Computed values

With PET-OMat-S (machine-learned potential), we obtain for FeAg2Cu3Sn6 in P3m1 a formation energy from the elements of 0.04 eV/atom.

Calculations on ScHf2N3 in P-3m1, no. 164 with r2SCAN meta-GGA yield a formation energy from the elements of -2.06 eV/atom.

Calculations on MnSn2Te4 in C2/m, no. 12 with r2SCAN+rVV10 yield a formation energy from the elements of -0.29 eV/atom.

With r2SCAN meta-GGA, we obtain for Cs2RbNpF8 in I-4m2, no. 119 a formation energy from the elements of -3.38 eV/atom.

Calculations on Y6Pt2Zn in Immm, no. 71 with r2SCAN meta-GGA yield a formation energy from the elements of -0.72 eV/atom.

With r2SCAN meta-GGA, we obtain for HfNiRh2 in P4/mmm, no. 123 a formation energy from the elements of -0.69 eV/atom.

Experimentally, Cu3Au (Pm-3m) has a formation enthalpy of -29 kJ/mol (320 K). With r2SCAN+D4, we obtain for L12 Cu3Au a formation energy from the elements of -0.03 eV/atom.

Calculations on NdMn2Si2 in I4/mmm, no. 139 with r2SCAN meta-GGA yield a formation energy from the elements of -0.62 eV/atom.

Calculations on Fe3NiPbSb12 in R-3, no. 148 with r2SCAN meta-GGA yield a formation energy from the elements of 0.02 eV/atom.

Calculations on Zr2CoAs2 in P6_3/mmc, no. 194 with r2SCAN meta-GGA yield a formation energy from the elements of -1.02 eV/atom.

Calculations on CsGaSe2 in C2/c, no. 15 with r2SCAN+SOC yield a formation energy from the elements of -1.17 eV/atom.

Experimentally, Cu2NiSn (alloy, Fm-3m) has a formation enthalpy of -56.39 kJ/mol (298 K, tin solution drop calorimetry). With r2SCAN, corrected for spin-orbit coupling, we obtain for Cu2NiSn in Fm-3m a formation energy from the elements of 0.08 eV/atom.